Computed values

r2SCAN+U gives AgFeGe$_{2}$O$_{6}$ in No. 15 a distance to the convex hull of 28 meV/atom and a crystal density of 5.56 g cm⁻³. r2SCAN with spin–orbit coupling predicts that p-type carriers in TiFe$_{4}$Si$_{3}$ in No. 123 (remark: The undoped crystal's own electrons and holes change the coefficient by 10 μV/K or more up to 10¹⁹ per cm³ at 300 K, up to 10²⁰ at 600 K and up to 10²⁰ at 900 K, and the second set's often at heavier doping and lower temperature too. Those values hang on the gap, and on giving electrons and holes the same relaxation time. HSE06 gives these bands a gap of 1.10 eV) has a max. power factor/τ (Seebeck magnitude ≥ 100 μV/K, T = 300 K) of 11 ×10¹⁰ W/(m K² s). r²SCAN gives Hf$_{3}$Ti$_{2}$Zn in No. 65 a PDOS(E$_{F}$) of hafnium 5d orbitals per eV per atom of Hf of 0.94, a PDOS(E$_{F}$) of titanium 3d orbitals per eV per atom of Ti of 0.99 and a PDOS(E$_{F}$) of zinc 3d orbitals per eV per atom of Zn of 0.017. r2SCAN+rVV10 predicts that AgAuS$_{2}$ in No. 12 has a calculated energy gap of 0.00 eV. PET-OMat-S+D3(BJ) (machine-learned potential) gives KInSbH in No. 160 a minimum optical phonon frequency ω$_{min}$ at the Γ point (imaginary modes negative) of 79.62 cm^-1. r²SCAN predicts that YNi$_{2}$Ga in No. 51 has a nearest-neighbour Ni–Ga distance of 2.38 angstrom, a d$_{NN}$(Ni–Ni) of 2.48 angstrom and a nearest-neighbour Y–Ni distance of 2.73 angstrom. HSE gives CuZrTiSe4 in Imma a magnitude of the largest Ti magnetic moment within atomic spheres of 0.83 μB. r2SCAN with spin–orbit coupling gives HfZrCo$_{2}$Zn in No. 44 a Co orbital moment for magnetization along the c axis of 0.047 μB, a μ$_{orb}$ of Hf (spins ∥ b) of -0.004 μB, a μ$_{orb}$ of Zr (spins ∥ b) of -0.002 μB and a μ$_{orb}$ of Co (spins ∥ b) of 0.050 μB. r2SCAN+rVV10 predicts that a Cu (001)/TiSi (210) stack (remark: this method failed its lab check) has a separation work of 3.19 J/m^2, an adhesion work (no more than twice the surface energy of the metal) of 3.19 J/m^2 and a contact angle of 55 degrees. r2SCAN+rVV10 gives C11H13N2O5PZn in P21 an electron m* (∥ b) of 2.6 m_e and an electron effective mass along a of 5.8 m_e. HSE predicts that K$_{3}$CeNp$_{2}$O$_{9}$ in No. 8 has a calculated minimum direct band gap of 2.94 eV. r²SCAN gives the 193Ir Mössbauer effect in Ti$_{2}$FeCoIr$_{2}$Ga$_{2}$ in No. 115 a ⟨δ⟩ relative to Ir metal of 0.67 mm/s. r²SCAN predicts that NiRh$_{3}$B$_{3}$ in No. 148 has an absorptive part of the interband relative permittivity at 3 eV of 13 and an absorptive part of the interband relative permittivity at 5 eV of 8.9. r2SCAN+rVV10 predicts that Ba$_{3}$BiP in No. 14 has a P 3p electron count per atom (filled states) of 5.0 and a centre of gravity of the occupied P 3p states with respect to the top of the valence band of -0.86 eV. r²SCAN predicts that Ag$_{15}$InSn$_{4}$ in No. 123 has an absorptive part of the interband relative permittivity at 0.5 eV of 80, an absorptive part of the interband relative permittivity at 0.75 eV of 36, an absorptive part of the interband relative permittivity at 1 eV of 24, an absorptive part of the interband relative permittivity at 1.25 eV of 19, an absorptive part of the interband relative permittivity at 1.5 eV of 14 and an absorptive part of the interband relative permittivity at 2 eV of 5.7. r2SCAN+rVV10 predicts that a self-trapped electron in MgCdSe2 in R3m (remark: no self-trapped carrier was found) has an E$_{trap}$ of 0.00 eV. r²SCAN predicts that Fe2MnAl in P4/mmm has a net magnetization of 0.95 Bohr magnetons per atom. When Fe2MnAl (L2_1, Fm-3m) is measured, the saturation moment per atom is 0.395 μB. HSE predicts that InGa$_{3}$Se$_{4}$Te$_{4}$ in No. 1 has a volume per atom of 29.2 Å3/atom. HSE gives a vacant Ga site in beta-Ga$_{2}$O$_{3}$ in No. 12 (Wyck. 4i, x/a = 0.09, y/b = 0, z/c = 0.29) (remark: further charges may be stable) a (0/3-) level relative to the valence band maximum of 1.97 eV and a (0/3-) level's depth below the conduction band minimum of 2.24 eV. r²SCAN gives SnSe in No. 87 (+0.8% (001) biaxial strain) a direction-averaged hole mass m$_{h}$ (harmonic mean) of 1.025 m_e. In experiments on unstrained SnSe (orthorhombic, Pnma), the hole mass is 0.15 m_e (density-of-states). r2SCAN+DMFT at 600 K with U = 6.8 eV and a fixed double counting predicts that Mn2Fe2AlB4 in Immm (u: 6.8, double counting: fixed, bands: r2scan, kelvin: 600) has a DMFT magnetic-ion character of the band-edge states (lesser of the two edge values, 0 if there is no gap or a broad band defines it) of 0.00 %. r²SCAN gives IrGe in No. 62 a formation energy of -0.34 eV atom⁻¹. Experiment gives it a formation enthalpy of -66.21 kJ/mol (direct synthesis calorimetry). r²SCAN predicts that Bi substituting for Al in B2 RuAl in Pm-3m (1 in 16) has an energy of substitution of 2.97 eV. HSE predicts that CsLiBeCl$_{4}$ in No. 11 has a calculated energy gap of 6.83 eV.